Calculated properties

1. amorphous Al41Hf20Te39 oxide: r²SCAN with HSE06's shift (remark: a learned potential made the glass) calculated Tauc gap 4.083 eV, refractive index at 633 nm 1.974
2. Cs$_2$O$_9$V$_4$ (space group I$\bar{4}$2d): r²SCAN+U mean Bader basin volume (Cs) 34.8 Å³, mean Bader basin volume (V) 8.1 Å³, mean Bader basin volume (O) 16.6 Å³
3. Co$_2$MnNi$_9$ (space group P4/mmm): r2SCAN volume 10.8 Å³ per atom
4. RhRu$_2$Y$_3$ (space group P4/mmm): r2SCAN unscreened plasma energy of free electrons 5.78 eV, least unscreened plasma energy over polarisations 5.56 eV, lowest plasmon 11.53 eV, plasmonic quality −ε1/ε2 at 633 nm 0.20, sunlight absorbed by an opaque piece 41 %, daylight through a 10 nm film 39 %
5. niobium(V) oxide (space group Pmma): MACE-MPA-0 (machine-learned potential) volume 13.2 Å³ per atom [experimental value: Nb2O5 (C2/c): volume = 11.91 Å³/atom (diffraction)]
6. Sr4CaS5 (space group I4/mmm): r²SCAN+rVV10 hole mass (in the ab plane) 0.91 m_e, hole mass (along c) 1.1 m_e
7. CdEuGeSe$_4$ (space group Ama2): PBEsol calculated band gap 0.11 eV [experimental value: band gap = 2.25 eV (orthorhombic)]
8. half-Heusler ZrNiSn (space group F-43m), Ni vacancy, in the growth that favours it most: r²SCAN with HSE06 band edges formation energy with Fermi level in mid gap 1.03 eV
9. Zr4PdZn (space group P4/mmm): r2SCAN quadrupole coupling size (Zn) 3.59 MHz, highest NQR line (Zn) 1.08 MHz
10. H$_4$MgSr (space group Cmc2$_1$): MACE-MPA-0 (machine-learned potential) volume 12.5 Å³ per atom
11. Li$_2$S$_3$U (space group C2/m): r2SCAN elastic constant (C44) 19.6 GPa, elastic constant (C55) 20.3 GPa, elastic constant (C66) 27.3 GPa, elastic constant (C15) 5.6 GPa, elastic constant (C25) -4.5 GPa, elastic constant (C35) 0.6 GPa
12. Rb3NpGe2O8 (space group C2/m): r2SCAN energy above hull 39 meV/atom, cohesive energy 4.91 eV/atom, density 5.24 g/cm³, formation energy with spin-orbit coupling -2.271 eV/atom
13. AuMgPt$_2$ (space group P4/mmm): r2SCAN (remark: metallic, and in good metals electrons carry most of the heat) bulk over shear modulus 2.79, longitudinal sound speed 4.02 km/s, transverse sound speed 1.98 km/s, mean sound speed 2.22 km/s, Debye temperature 264 K, minimum lattice thermal conductivity 0.71 W/(m K)
14. ZrNb7 (space group R-3m): r2SCAN shear modulus 12 GPa, Young's modulus 34 GPa
15. Ce$_6$S$_{14}$Si$_2$Ti (space group P3): r²SCAN shifted to the HSE06 gap refractive index at long wavelengths 2.70, electronic permittivity 7.31, refractive index at 589 nm 2.57, birefringence at long wavelengths 0.073, birefringence at 589 nm 0.110, onset of direct absorption at 1 per μm 1.24 eV
16. BaPdSi$_3$ (space group I4mm): r2SCAN bulk modulus 81 GPa